Computed values

Compound & Space group & System & experimental value & Theory & Result \\
\hline
wurtzite BP & P63mc & +2% biaxial strain in the (0001) plane & unstrained BP (F-43m): volume = 11.68 Å³/atom (diffraction) & GFN1-xTB (tight binding) & cell volume per atom 12.4 Å³ per atom \\
B2 AuMg & Pm-3m & - & a = 3.259 Å (CsCl type) & GGA-PBEsol & density ρ 10.66 g cm⁻³; nearest-neighbor distance averaged over all atoms 2.819 Å; a 3.255 Å; average nearest-neighbor distance at the 8-coordinate Mg site 2.819 Å \\
PdHgS2 & P21/c & - & - & r²SCAN & optical dielectric constant 11.16 \\
cubic boron arsenide & F-43m & - & band gap = 1.83 eV (zincblende, single crystal, UV-Vis transmission) & r2SCAN+rVV10 & theoretical VBM–CBM gap 1.33 eV \\
ScKO2 & R-3m & - & - & BLYP & K_0 96 GPa \\
zinc telluride & - & - & electron mass = 0.116 m_e (magneto-optical) & WC & average electron effective mass 0.08 m_0 \\
NaAlGa & P4/nmm & on the lattice of NaAlSi & - & GGA-PBEsol & c-axis resistivity–mean free path product 20.72 10⁻¹⁶ Ω m² \\
SrBa2 & Cmcm & - & - & r2SCAN+rVV10 & theoretical VBM–CBM gap 0.00 eV \\
Zn3Li4Na3Cl13 & P63 & - & - & r²SCAN & maximum longitudinal piezoelectric stress coefficient 0.13 C m⁻²; d_33,max 7.5 pC/N; largest g_33 over all crystal orientations 145.8 mV m/N; largest shear piezoelectric strain constant 17.0 pC/N; hydrostatic piezoelectric charge coefficient 4.1 pC/N; max. k_t² 1.2 % \\
AgBiTe2 & P3m1 & - & - & GGA-PBEsol & formation energy per atom -0.13 eV/atom \\
2H-zinc sulfide & - & biaxial ε_∥ = +0.75%, (0001) plane & unstrained ZnS (2H, P63mc): band gap = 3.91 eV (2 K, gap at Gamma) & HSE06@PBE & theoretical direct band gap 3.471 eV \\
Mo2LiS4 & I4122 & wavelength: 633, thickness: 10 & - & r2SCAN, from the optical spectrum & ħω_p (Drude) 1.26 eV \\
MoCeSi & Pmmn & - & - & r²SCAN & highest magnetic moment on any atom 1.02 μB; net magnetization 0.26 T; spin polarization ratio at the Fermi energy (absolute value) 49 %; lowest energy among non-FM spin configurations, referenced to FM 10 meV per magnetic atom \\
L12 scandium trialuminide & - & biaxial ε_∥ = -1.5%, (110) plane & - & GGA-PBEsol & theoretical VBM–CBM gap 0.00 eV \\
Fe6CuGa & Fm-3m & - & - & r²SCAN & formation energy per atom 0.00 eV/atom \\
ThLuSb & I4/mmm & - & - & r2SCAN+rVV10 & decomposition energy ΔE_d (compound minus competing phases) 51 meV/atom; electronic density of states at the Fermi level N(E_F) 0.79 per eV per atom \\
Ta2Hf3Fe2O13 & Cm & - & - & GGA-PBE & theoretical smallest valence-to-conduction band separation at the same k-point 0.12 eV \\
AgIrW2 & Pmm2 & - & - & GGA-PBEsol & lowest optical phonon frequency at Γ (imaginary shown as negative) 87.25 cm-1; λ_e-ph 0.630; electron MFP at 300 K 4.471 nm \\
FeTaV2O8 & Imm2 & - & - & r2SCAN+U & formation energy per atom -2.50 eV/atom \\
mercury(II) orthoborate & R-3c & - & - & HSE & theoretical smallest valence-to-conduction band separation at the same k-point 4.16 eV \\
Pb3SSeTe & P3m1 & substitutional bismuth impurity at the lead site (Bi_Pb) (next to 3 S and 3 Se), substituted fraction x = 1/12 & - & DFT-LDA & a 4.326 Å; unit-cell parameter c 10.35 Å; ⟨d_NN⟩ (dopant site, 6-fold coordination) 2.914 Å; relative change in volume per atom -0.290 % \\
CuPmGe & P-6m2 & - & - & r²SCAN & formation energy per atom -0.73 eV/atom \\
PtCs2O2 & Immm & ISPIN = 1 & - & r²SCAN & K_0 60 GPa \\
Ba2ZrTiO6 & Fm-3m & - & - & GGA-PBEsol & lowest optical phonon frequency at Γ (imaginary shown as negative) 110.0 cm-1; average electronic part of the relative permittivity 5.683; direction-averaged n(0) 2.384; Δn (n_e − n_o) 0.000 \\